Compound; Symmetry; Case; Functional; Remark; Result; experimental value
tetragonal Rh2CaSi2; I4/mmm; -; r2SCAN + SOC; The undoped crystal's own electrons and holes change the coefficient by 10 μV/K or more up to 10²¹ per cm³ at 300 K, up to 10²¹ at 600 K and up to 10²¹ at 900 K, and the second set's often at heavier doping and lower temperature too. Those values hang on the overlap, and on giving electrons and holes the same relaxation time. HSE06 gives these bands no gap; "thermoelectric power of the undoped crystal at 300 K with density-of-states scattering 5 μV K⁻¹; thermoelectric power of the undoped crystal at 600 K with density-of-states scattering 8 μV K⁻¹; thermoelectric power of the undoped crystal at 900 K with density-of-states scattering 9 μV K⁻¹"; -
monoclinic CuFe2P4O14; P2_1/c; -; r2SCAN+U; -; "nearest-neighbour bond length d(P–O) 1.49 angstrom; nearest-neighbour bond length d(Cu–O) 1.92 angstrom; nearest-neighbour bond length d(Fe–O) 1.93 angstrom"; -
orthorhombic NpHgCs2Cl6; Pmmn; -; r2SCAN+rVV10; -; "zz component of the Cs electric-field-gradient tensor in its principal axis system 4.80 ×10²¹ V/m²; EFG asymmetry parameter η at the Cs site 0.37; Cs NQCC (absolute value) 0.398 MHz; highest-frequency Cs NQR line 0.084 MHz"; -
cubic ScPd3 (100)/cubic KBr (100) stack; -; -; r2SCAN+rVV10 with HSE06 band edges; this method failed a lab check: a barrier's change between two metals on one substrate; "n-type SBH 2.11 eV; p-type SBH 3.41 eV"; -
tetragonal ZnNbTiHf; P4mm; -; r²SCAN; -; "absolute local spin moment on Hf including SOC 0.18 μ_B; absolute local spin moment on Ti including SOC 0.61 μ_B"; -
rhombohedral Rh2Fe3; R-3m; -; r²SCAN; -; total magnetic moment per atom 2.25 Bohr magnetons per atom; Fe0.6Rh0.4 (alloy): saturation moment per atom = 2.26 μB (0 K)
film of tetragonal AgInS2 (103) on tetragonal CuInSe2 (103), coincidence cell 3; -; -; r2SCAN+rVV10; -; "work of separation 1.54 J m-2; minimum distance across the interface 2.27 angstrom; interfacial dipole step Δ_dip 0.60 eV"; -
SiO2; I-43m; -; r²SCAN; -; "Si 3p PDOS per atom integrated over occupied states 0.9; Si 3p-band center vs. VBM (occupied states) -4.48 eV; O 2p PDOS per atom integrated over occupied states 5.2; O 2p-band center vs. VBM (occupied states) -2.63 eV"; -
Cu2ZrTe3; C2/m; (100) surface; PBEsol; -; surface energy 0.31 J m-2; -
rhombohedral PbB2HfO6; R-3; -; DD-RSH-CAM; -; computed Eg^dir 7.239 eV; -
orthorhombic ZnSc2; Pnma; -; r²SCAN; -; computed band-gap energy 0.00 eV; -
monoclinic AuRhS2O8; C2/m; -; HSE06; -; computed band-gap energy 2.56 eV; -
NaSbSe2; C2/c; -; r2SCAN+rVV10; -; formation energy per atom -0.75 eV/atom; -
MnCoTe; F-43m; -; LDA+SOC; -; total magnetic moment per atom 1.33 Bohr magnetons per atom; -
Ba2Y2O5; C2/m; F on O's site, site 2a at 0 0 0; r2SCAN with HSE06 band edges; further charges may be stable; "E(+/0) - E_VBM 4.32 eV; E_CBM - E(+/0) 0.03 eV"; -
MgIn5Sn4; P4/mmm; -; r²SCAN; -; "Sn 5p PDOS per atom integrated over occupied states 2.4; centre of gravity of the occupied Sn 5p states with respect to the Fermi energy -3.07 eV"; -
hexagonal SnPt; -; -; r²SCAN; without LO-TO splitting; highest optical phonon frequency at Γ 187 1/cm; -
film of cubic LiTl (111) on rhombohedral Bi2Te2S (0001), coincidence cell 2; -; -; r2SCAN+rVV10; -; "minimum interfacial distance 2.62 angstrom; interface dipole (ID) -0.813 eV"; -
tetragonal barium cobalt vanadate; I4_1/acd; -; r2SCAN+U; -; "bandgap pressure coefficient αP -20.7 meV/GPa; computed change in band gap per unit volumetric strain 2.01 eV; computed direct band gap deformation potential ∂Eg,dir/∂ln V 2.01 eV; logarithmic volume derivative of the magnetic moment 0.07; bulk modulus B 97.2 GPa"; -
tetragonal In3Mg5K2; I4/mmm; -; r²SCAN; -; "⟨V_Bader⟩(K) 26.1 Å^3; ⟨V_Bader⟩(Mg) 11.1 Å^3; ⟨V_Bader⟩(In) 60.6 Å^3"; -
monoclinic VPbBr4; C2/m; -; r2SCAN+U+rVV10; -; "in-plane hole mass 2.5 m0; valence-band density-of-states effective mass 3.5 m0; effective density of states in the valence band at 300 K 1.7e+20 cm⁻³; ΔE to next VB (same spin) 0.31 eV; energy offset to the valence-band maximum of the other spin channel 0.92 eV"; -
Ni2Al5Te2; P-3m1; -; r2SCAN, from the optical spectrum; -; ħω_p (Drude) 2.92 eV; -
monoclinic Rh2BaSi9; C2/c; In replacing Si (In_Si), at (0.0, 0.34, 0.52), Wyckoff 8f, defect E_form minimized over allowed chemical potentials; r2SCAN with HSE06 band edges; -; "ΔEf(q = 0) with the Fermi energy at the VBM 1.70 eV; ΔEf(q = -1) with the Fermi energy at the VBM 1.70 eV"; -
Ti2W2Rh; I4/mmm; -; r²SCAN; -; "real part of the relative permittivity at 633 nm 0.88; imaginary relative permittivity (2nk) at 633 nm 32"; -
monoclinic Ni2VTe3; P2_1/m; freestanding sheet, 1 ML; SOGGA; doubtful: it includes the strain energy of another functional's geometry; formation energy per atom -0.30 eV/atom; -
tetragonal BiSc2O; P4/nmm; -; r²SCAN; -; room-temperature resistivity 42.0 micro-ohm cm; -
Bi2Te3; C2/m; Zr on Bi's site, site 4i at 0.23 0 0.69, in the growth that favours it most; r2SCAN+rVV10 with HSE06 band edges; -; defect formation energy with EF halfway between the VBM and CBM 0.45 eV; -
L12 Fe3Ge; -; [001] axis strained by +2%, remaining dimensions unchanged; PBEsol; -; "electronic density of states near the Fermi level (within about 0.2 eV) 0.782 states/eV per atom; mean carrier speed at the Fermi energy 2.404 10⁵ m/s; spin polarization near the Fermi level -64.45 %; maximum spin magnetic moment on a single atom 2.153 μ_B; magnetocrystalline anisotropy K per atom (K > 0 for an easy axis) 0.031 meV per atom; magnetocrystalline anisotropy energy per unit volume (positive values favor an easy axis) 0.428 MJ/m³"; unstrained Fe3Ge (Pm-3m): ordered moment = 2.2 μB (for Fe, magnetization and Mossbauer spectroscopy)
orthorhombic copper zinc germanium sulfide; -; -; r²SCAN; -; high-frequency dielectric constant ε∞ (r2SCAN) 7.71; Cu2ZnGeS4 (phase not stated): electronic permittivity = 6.3 (Sellmeier extrapolation to infinite wavelength, spectroscopic ellipsometry)
Al2Te2BrCl; Cm; -; r2SCAN+rVV10; -; "effective mass of electrons along the crystallographic b axis 0.14 m0; electron mass 17° off the c-axis 0.94 m0; me* at 17° from the (100) plane normal 4.8 m0"; -
ReB2 on β-Ga2O3(001); -; -; r2SCAN with HSE06 band edges; this method failed its lab check; "n-type SBH 0.30 eV; p-type SBH 3.88 eV"; -
rhombohedral Ni3Ge2; R-3m; -; r2SCAN, harmonic; -; "upper limit of the r2SCAN phonon spectrum 353 1/cm; lowest cell-doubling phonon frequency (r2SCAN, negative if imaginary) 67 1/cm; r2SCAN first phonon gap ω_top/ω_bottom (no gap = 1) 1; RMS displacement of Ge along one axis at 0 K (r2SCAN) 0.0391 angstrom; centroid of the Ge-projected phonon DOS calculated with r2SCAN 175 1/cm; mean force constant of Ge (r2SCAN) 147 N/m"; -